Task: estimate the r2SCAN+U result for MgCrO2 in Pmna, orthorhombic.
Answer: max. atomic moment 2.95 μ_B, net magnetization 0.00 T and energy advantage of parallel spin alignment over the best alternative arrangement -40 meV per magnetic atom

Q: What does r²SCAN give for TiH in Fm-3m, cubic?
A: The total magnetic moment per atom is 0.00 μ_B/atom.

Task: estimate the Boltzmann equation in PET-OMat, on a structure that the potential relaxed and DFT didn't result for Ba3Co(CN)3 in P63/m, hexagonal (temperature: 300).
Answer: relative coherence contribution to the lattice thermal conductivity at 300 K (BTE, machine-learned potential) 6 %, Γ_4ph/Γ_total of heat-carrying modes (300 K, BTE, ML potential) 14 % and phonon mean free path at 50% cumulative lattice thermal conductivity at 300 K (BTE, machine-learning potential) 40.9 nm

Task: estimate the r2SCAN+rVV10 result for orthorhombic SiP in Cmc21, orthorhombic.
Answer: total magnetic moment per atom 0.00 μ_B/atom

Q: What does GGA-PBEsol give for BeZn2S2Se in P3m1, trigonal (biaxially strained by -1.5% in the (0001) plane)?
A: The minimum optical phonon frequency ω_min at the Γ point (imaginary modes negative) is 55.10 1/cm, the average lattice thermal conductivity at 300 K is 13.93 W/(m K), the κ_L (⊥ c, 300 K) is 15.17 W/(m K), the lattice contribution to the c-axis thermal conductivity at 300 K is 11.44 W/(m K) and the κ_l,avg (300 K, no isotope scattering) is 14.48 W/(m K).

Q: What does r²SCAN give for HfRuTe in F-43m, cubic?
A: The volume per atom is 20.5 Å^3/atom.

Q: What does r²SCAN give for CrB-type LuGa (remark: the magnetic order is undecided)?
A: The total magnetic moment per atom is 0.10 μ_B/atom.

Task: estimate the GGA-PBE result for Li4Y3Ga4 in Immm, orthorhombic.
Answer: ΔH_f -0.39 eV per atom

Q: What does GGA-PBEsol give for layered LiCoO2 in R-3m, rhombohedral (biaxially strained by -1.5% in the (0001) plane)?
A: The minimum optical phonon frequency ω_min at the Γ point (imaginary modes negative) is 260.5 1/cm, the average lattice thermal conductivity at 300 K is 34.31 W/(m K), the κ_L (⊥ c, 300 K) is 46.90 W/(m K), the lattice contribution to the c-axis thermal conductivity at 300 K is 9.120 W/(m K) and the κ_l,avg (300 K, no isotope scattering) is 35.07 W/(m K).
When unstrained LiCoO2 (R-3m) is measured, the thermal conductivity is 4 W/(m K) (polycrystal, 280 K, steady-state).

Q: What does r2SCAN with independent particles and HSE06's gap, where absorption reaches 1 per μm give for CsAgSnF6 in P312, trigonal (remark: 1.13 eV above the gap)?
A: The threshold energy hν for an absorption coefficient of 1 per micron is 5.77 eV.

Q: What does LDA give for a 2D sheet of GeIn2Te4 in R3m, rhombohedral (layer count 1)?
A: The cleavage energy E_cl is 0.27 J m-2.

Q: What does PET-MAD-S 1.6 (machine-learned potential) give for TiRuGe in P4/nmm, tetragonal (remark: without LO-TO splitting)?
A: The top zone-centre optical mode is 334 1/cm.